Simulation summary

When tetragonal Ca2Rh5Ga2Sb (P4/mbm, No. 127) is calculated with r²SCAN, the electronic DOS at the Fermi energy is 0.37 per eV per atom. When triclinic RbZn2(HPO4)(PO4) (P-1, No. 2) is calculated with r²SCAN, the n-type DOS effective mass is 0.53 m₀, the CB effective density of states at room temperature is 9.6e+18 cm^-3, the CB1–CB2 separation is 1.60 eV, the hole effective mass is 9.8 m₀, the hole DOS effective mass is 12 m₀ and the effective DOS N_v (T = 300 K) is 9.9e+20 cm^-3. When orthorhombic Rb9In4As7 (Cmce, No. 64) is calculated with r2SCAN+rVV10, the calculated E_g is 0.7 eV. We ran r2SCAN+rVV10 on GeSiS3 (P21/c) and found that its main component V_zz of the EFG tensor at Ge is -10.0 ×10²¹ V/m², its asymmetry parameter η of the Ge EFG tensor is 0.69, its absolute value of the nuclear quadrupole coupling constant of germanium is 47.4 MHz, its highest nuclear quadrupole resonance frequency of germanium is 7.60 MHz, its main component V_zz of the EFG tensor at Si is -1.20 ×10²¹ V/m² and its asymmetry parameter η of the Si EFG tensor is 0.53. When trigonal ordered W0.5Mo0.5Se2 (P-3m1, No. 164) (T/K = 300) is calculated with r2SCAN+rVV10, the κ_L along a is 52 W m-1 K-1, the κ_L along b is 52 W m-1 K-1 and the c-axis phonon thermal conductivity k_ph is 1.4 W m-1 K-1. When monoclinic RhSi (rhodium monosilicide) (P21/c, No. 14) is calculated with r2SCAN-L, the unit-cell parameter a is 4.579 angstrom, the lattice parameter b is 4.573 angstrom, the lattice constant c is 5.650 angstrom and the lattice parameter β is 114.00 degrees. Experimentally, RhSi (P21/c) has a = 4.589, b = 4.573, c = 5.524 Å (powder, on the paper's own axes). We ran r²SCAN on orthorhombic Rb3PbCl5 (Pnma, No. 62) and found that its r2SCAN band gap before spin-orbit correction is 4.85 eV. We ran r²SCAN on orthorhombic Sn3O4 (tritin tetraoxide) (Pbam, No. 55) and found that its average volume per atom is 16 Å^3/atom. When migration of the Si_Ga–V_Ga pair in zinc-blende gallium monoarsenide (-2 charge state) is calculated with r²SCAN (remark: this method missed its lab check), the barrier to long-range migration in 3D is 2.47 eV. When rhombohedral Li2CoSn3O8 (R-3m, No. 166) is calculated with r2SCAN+U, the m_h* (ab plane) is 17 m₀ and the hole mass parallel to the c-axis is 14 m₀. When Cd(NH3)2I2 (C2/m) is calculated with HSE06, the calculated E_g is 3.9 eV. When trigonal Cd6Se5Te (P3m1, No. 156) is calculated with PBEsol, the lowest optical phonon frequency at Γ (imaginary shown as negative) is 19.53 1/cm, the mean phonon thermal conductivity κ_ph at a temperature of 300 K is 4.280 W m-1 K-1, the κ_lat ⊥ c at room temperature is 4.456 W m-1 K-1 and the directionally averaged lattice thermal conductivity at room temperature without isotope scattering is 4.354 W m-1 K-1.